Computed values

When a (010) film of Sc5HfZn6 (about 14 Å thick ({110} on the underlying cubic axes), with Zr for the outermost Sc) is calculated with HSEsol, the work function is 4.22 eV.
We ran r2SCAN with spin–orbit coupling on C₁₅H₁₄BrN₃O₄ (P2₁, #4) and found that its valence spin splitting is 6 meV and its conduction spin splitting is 0.00 meV.
We ran DFT-r2SCAN on the (20-1) surface of Ta3VO8 (Cm) (ending in V over O) and found that its work function is 3.49 eV.
When C₁₅H₂₀N₂O₂ (C2, #5) is calculated with r2SCAN+rVV10, the energy above hull is 146 meV/atom, the cohesive energy is 4.73 eV/atom and the density is 1.30 g/cm³.
When Sc₃Ni₂Zn (P4/mmm, #123) (-2.4% equibiaxial strain in (100)) is calculated with PET-OMat-S (machine-learned potential), the lowest optical phonon at the zone centre (negative if imaginary) is 88.02 cm⁻¹.
When SrRuO3 (Cmcm) is calculated with DFT-r2SCAN, the largest atomic moment is 0.84 μB, the magnetisation is 0.00 T and the lead of parallel spins over the best other order is -107 meV per magnetic atom. In experiments on SrRuO3 (Pnma), the ordered moment is 1.4 μB (for Ru, neutron powder diffraction) and the saturation magnetisation is 0.2 T.
We ran r2SCAN+rVV10 on Ge₂AsTe (R3̄m, #166) and found that its density is 6.49 g/cm³, its energy above competing phases is 144 meV/atom, its cohesive energy is 3.34 eV/atom and its states at Fermi level is 0.48 per eV per atom.
We ran DFT-r2SCAN on Cs₂NaOsO₆ (Fmm2, #42) and found that its volume is 17.0 Å³/atom.